Calculated properties

Within HSE, a vacancy–vacancy defect pair (V_Ca–V_Ca) in fluorite CaF2 (remark: v_Ca–v_Ca(-3) may not be converged) is found to have a magnetic moment (q = -3) of 1 μB.

Within r²SCAN, GdNiGe2 (Cmcm) (remark: metallic, and in good metals electrons carry most of the heat) is found to have a carrier thermal conductivity LσT at 300 K calculated with PBEsol of 26 W/m·K, a B/G ratio of 2.19, a longitudinal sound velocity of 4.55 km/s, a S-wave velocity V_S of 2.42 km/s, a mean sound speed of 2.71 km/s, a characteristic Debye temperature Θ of 309 K and a minimum lattice thermal conductivity of 0.77 W/m·K.

Within HISS+SOC, Hf2TaC2N (I4mm) is found to have a computed VBM–CBM gap of 0.0 eV.

Within r²SCAN+U, titanite-type NaFe(AsO4)F is found to have a density of states effective mass for electrons of 15 mₑ, a conduction band effective density of states N_c at 300 K of 1.5e+21 per cm³, a separation between the lowest conduction band and the next one of the same spin of 0.00 eV, a hole effective mass of 3.0 mₑ, a density-of-states mass m_d* for holes of 3.1 mₑ and a 300 K effective density of valence-band states N_V of 1.3e+20 per cm³.

CrNpF6 (R-3) was studied in r²SCAN+U, where its heat of formation equals -3.6 eV per atom.

Within r²SCAN+rVV10, AuCrTe4 (P2/m) is found to have a lattice vibrational free energy at 50 K of 21 meV/atom, a lattice vibrational free energy at 100 K of 15 meV/atom, a lattice vibrational free energy at 200 K of -12 meV/atom, a lattice vibrational free energy at 298 K of -50 meV/atom, a lattice vibrational free energy at 600 K of -211 meV/atom and a lattice vibrational free energy at 1000 K of -485 meV/atom.

Within rVV10, ZrSn3Te5Se3 (P1) is found to have a heat of formation of -0.4 eV per atom.

Ba2ZrTiS6 (Fm-3m) was studied in MACE-MPA-0 (machine-learned potential), where its lowest zone-center optical phonon frequency (negative if imaginary) equals -88.38 cm-1.

Within PBEsol+D3(BJ)-ATM+SOC, fcc Rn is found to have an average volume per atom of 56 Å^3/atom.

Within PBE0, BaHf(BO3)2 (R-3c) is found to have an average volume per atom of 13 Å^3/atom. As measured, BaHf(BO3)2 (R3c) has a volume of 13.00 Å³/atom (295 K, diffraction).

Within r²SCAN+U, K3Fe(PO4)2 (P-3m1) is found to have a mean K Bader volume of 18.1 Å^3, a mean Fe Bader volume of 7.5 Å^3, a mean P Bader volume of 2.7 Å^3 and a mean O Bader volume of 15.2 Å^3.

Within r²SCAN+rVV10 with HSE06 band edges, the rock-salt KF(100)/orthorhombic AlGaN2(100) [wurtzite (11-20)] interface is found to have a valence band step from AlGaN2 to KF of -6.31 eV and a conduction band step from AlGaN2 to KF of -2.30 eV.

Ta3Pt4 (I4/mmm) was studied in r²SCAN, where its ρλ product along the least favorable axis equals 30.5 ×10⁻¹⁶ Ω m².

Within r²SCAN, ScFe6In6 (Immm) is found to have a N(E_F) of 0.59 per eV per atom.

PdPtSn4 (P4/mmm) was studied in mBEEF, where its heat of formation equals -0.5 eV per atom.

La4CuO7 (C2/m) (under 10 GPa) was studied in PET-OMat-S (machine-learned potential), where its average volume per atom equals 14 Å^3/atom.